DFT results

Q: What does MACE-MPA-0 (machine-learned potential) give for HfZr3Co4Pd4In4 (P-43m)?
A: The cell volume per atom is 17 Å^3/atom.

Task: estimate the DFT-r2SCAN result for VNi6Pt (P-6m2).
Answer: cell volume per atom 11 Å^3/atom

Q: What does DFT-r2SCAN give for Y2TiFeSi2 (P-4m2)?
A: The cell volume per atom is 19 Å^3/atom.

Q: What does r2SCAN+rVV10 give for CH3N3O2S (P-1) (+2% uniaxial strain along [001])?
A: The cell volume per atom is 11 Å^3/atom.
Experimentally, unstrained CH3N3O2S (P-1) has a volume of 11.45 Å³/atom (120 K, diffraction).

Task: estimate the MACE-MPA-0 (machine-learned potential) result for WTi3O8 (Immm).
Answer: cell volume per atom 11 Å^3/atom

Task: estimate the DFT-PBEsol result for SmFeGe (P4/nmm).
Answer: cell volume per atom 19 Å^3/atom

Task: estimate the DFT-PBEsol result for Ga3AlAsP3 (Pmm2).
Answer: cell volume per atom 21 Å^3/atom

Task: estimate the SOGGA11 result for Cd2Be2S3Se (R3m).
Answer: cell volume per atom 21 Å^3/atom

Q: What does r2SCAN+rVV10 give for Rb2TiCl5F (I4mm)?
A: The cell volume per atom is 26 Å^3/atom.

Task: estimate the DFT-HSE06 result for MgHfNbC (P2/m).
Answer: cell volume per atom 17 Å^3/atom

Q: What does EAM (force field) give for bcc Cu?
A: The cell volume per atom is 12 Å^3/atom.
Experiment gives Cu (Fm-3m) a volume of 11.81 Å³/atom (diffraction).

Task: estimate the DFT-r2SCAN result for a randomly mixed alloy of InV0.25P0.75O4 (Cmcm).
Answer: cell volume per atom 12 Å^3/atom